formula & space group & functional & remark & result & experiment \\
\hline
Co4PtAl5 & P4/mmm & PBEsol+DMFT & - & linear specific heat coefficient γ 8.73 mJ/(mol K²) & - \\
Sr4AmTi5O15 & C2/m & r2SCAN+U & - & energy above the ground-state hull 3 meV/atom; DOS(E_F) 0.17 per eV per atom; bare Sommerfeld coefficient 10.2 mJ/(mol K²); density ρ 5.95 g/cc; SOC-corrected formation energy -3.432 eV/atom & - \\
Fe2IrSi & F-43m & r²SCAN & - & energy above the ground-state hull 29 meV/atom; E_coh per atom 5.65 eV/atom; DOS(E_F) 0.41 per eV per atom; bare Sommerfeld coefficient 3.84 mJ/(mol K²); density ρ 11.31 g/cc; SOC-corrected formation energy -0.363 eV/atom & - \\
Ti2NbFe3 & P4/mmm & r²SCAN & - & energy above the ground-state hull 71 meV/atom; E_coh per atom 5.08 eV/atom; DOS(E_F) 0.79 per eV per atom; bare Sommerfeld coefficient 11.16 mJ/(mol K²); density ρ 7.09 g/cc & - \\
B6P & Cmce & r2SCAN, harmonic & - & high-to-low edge ratio of the lowest-lying vibrational band gap at the r2SCAN level (1 if no gap opens) 1.02; vibrational zero-point energy at the r²SCAN level 128.3 meV/atom; DFT (r2SCAN) vibrational entropy at T = 298 K 42.7 J/(mol K) & - \\
Sc4SiSb & C2/c & r²SCAN & - & energy above the ground-state hull 111 meV/atom; E_coh per atom 4.59 eV/atom; DOS(E_F) 0.76 per eV per atom; bare Sommerfeld coefficient 10.74 mJ/(mol K²); density ρ 4.19 g/cc; SOC-corrected formation energy -0.698 eV/atom & - \\
Zn2SiO4 & R-3 & harmonic phonons in HSE06 (as a correction to r2SCAN's) & - & vibrational contribution to the entropy at T = 298 K at the HSE06 level 127.4 J/(mol K); isochoric phonon heat capacity at 298 K (harmonic, HSE06 hybrid functional) 122.5 J/(mol K); HSE06 ratio of the top to the bottom of the first phonon gap (1 if gapless) 1.16; ω_max(Γ) (HSE06, no LO-TO splitting) 981 cm-1; largest imaginary phonon frequency (HSE06, given as negative, 0 if none) 0 cm-1; lowest HSE06 optical phonon frequency at Γ (negative if imaginary) 78 cm-1 & standard entropy = 131.4 J/(mol K) (298.15 K, evaluated compilation), heat capacity = 123.3 J/(mol K) (298.15 K, evaluated compilation) \\
ordered Hf0.5Ti0.5RuO4 & Cmm2 & r²SCAN & - & minimum optical phonon frequency ω_min at the Γ point (imaginary modes negative) 113.9 cm-1; directionally averaged linear coefficient of thermal expansion (CTE) at room temperature 4.162 ppm/K; mode-averaged Grüneisen parameter at room temperature 1.113; isobaric heat capacity at room temperature 115.26 J/(mol K); entropy S at T = 298.15 K 106.62 J/(mol K) & - \\
InSc & P4/mmm & GGA-PBEsol & - & entropy S at T = 298.15 K 74.72 J/(mol K) & - \\
La2MnAgAs2O2 & P-4m2 & r²SCAN & - & energy above the ground-state hull 36 meV/atom; E_coh per atom 5.19 eV/atom; DOS(E_F) 0.26 per eV per atom; bare Sommerfeld coefficient 4.96 mJ/(mol K²); density ρ 6.59 g/cc & - \\
Th7Pb & Fm-3m & r²SCAN & - & energy above the ground-state hull 44 meV/atom; E_coh per atom 5.65 eV/atom; DOS(E_F) 1.42 per eV per atom; bare Sommerfeld coefficient 26.72 mJ/(mol K²); density ρ 12.18 g/cc; SOC-corrected formation energy -0.094 eV/atom & - \\
Rb2PtH6 & Fm-3m & r²SCAN & - & C_v(50 K) 54.0 J/(mol K); C_v(100 K) 72.0 J/(mol K); C_v(200 K) 94.5 J/(mol K); C_v(298 K) 116.1 J/(mol K); C_v(600 K) 162.9 J/(mol K); C_v(1000 K) 192.6 J/(mol K) & - \\
Ti2Ru5Al3 & P2/m & PBEsol+DMFT & - & linear specific heat coefficient γ 14.91 mJ/(mol K²) & - \\
Ba2Sr3Al5Sn & P-6m2 & r²SCAN & - & energy above the ground-state hull 0.0 meV/atom; E_coh per atom 3.23 eV/atom; DOS(E_F) 0.24 per eV per atom; bare Sommerfeld coefficient 6.3 mJ/(mol K²); density ρ 3.95 g/cc; SOC-corrected formation energy -0.440 eV/atom & - \\
Sr3Au4In2 & C2/m & r²SCAN & - & energy above the ground-state hull 22 meV/atom; E_coh per atom 3.39 eV/atom; DOS(E_F) 0.58 per eV per atom; bare Sommerfeld coefficient 12.24 mJ/(mol K²); density ρ 8.88 g/cc; SOC-corrected formation energy -0.746 eV/atom & - \\
Sr3Ag2Sn3 & Cmcm & r²SCAN & - & energy above the ground-state hull 33 meV/atom; E_coh per atom 3.21 eV/atom; DOS(E_F) 0.44 per eV per atom; bare Sommerfeld coefficient 8.32 mJ/(mol K²); density ρ 5.93 g/cc; SOC-corrected formation energy -0.601 eV/atom & - \\
SiS2 & Pna2_1 & r²SCAN & - & C_v(50 K) 12.6 J/(mol K); C_v(100 K) 29.4 J/(mol K); C_v(200 K) 50.4 J/(mol K); C_v(298 K) 60.9 J/(mol K); C_v(600 K) 70.8 J/(mol K); C_v(1000 K) 73.2 J/(mol K) & SiS2 (Ibam): heat capacity = 77.5 J/(mol K) (298 K) \\
Ti5Co6Ga & Immm & r²SCAN & - & energy above the ground-state hull 13 meV/atom; E_coh per atom 4.98 eV/atom; DOS(E_F) 0.41 per eV per atom; bare Sommerfeld coefficient 11.6 mJ/(mol K²); density ρ 7.04 g/cc & - \\
Pd2Ag4Au5 & C2/m & r²SCAN & - & energy above the ground-state hull 65 meV/atom; E_coh per atom 3.39 eV/atom; DOS(E_F) 0.29 per eV per atom; bare Sommerfeld coefficient 7.6 mJ/(mol K²); density ρ 14.17 g/cc; SOC-corrected formation energy -0.047 eV/atom & - \\
FeSn2 & P4/mmm & PBEsol+DMFT & - & linear specific heat coefficient γ 22.407 mJ/(mol K²) & - \\
TiPtAl5 & P4/mmm & PBEsol+DMFT & - & linear specific heat coefficient γ 8.862 mJ/(mol K²) & - \\
Y3VO5(OH)3 & P2_1/m & r2SCAN+U & - & C_v(50 K) 28 J/(mol K); C_v(100 K) 96 J/(mol K); C_v(200 K) 200 J/(mol K); C_v(298 K) 256 J/(mol K); C_v(600 K) 320 J/(mol K); C_v(1000 K) 340 J/(mol K) & - \\
Cr3Al8 & C2/m & r²SCAN & - & energy above the ground-state hull 40 meV/atom; E_coh per atom 3.73 eV/atom; DOS(E_F) 0.37 per eV per atom; bare Sommerfeld coefficient 9.5 mJ/(mol K²); density ρ 3.79 g/cc & - \\
glassy Ag–Ge–Sb–Te (10 at.% Ag, 23 at.% Ge, 11 at.% Sb and 56 at.% Te) & - & r2SCAN+rVV10 & a learned potential made the glass & vibrational entropy (300 K) 5.82 k_B per atom; E_ZPE 18.7 meV/atom & - \\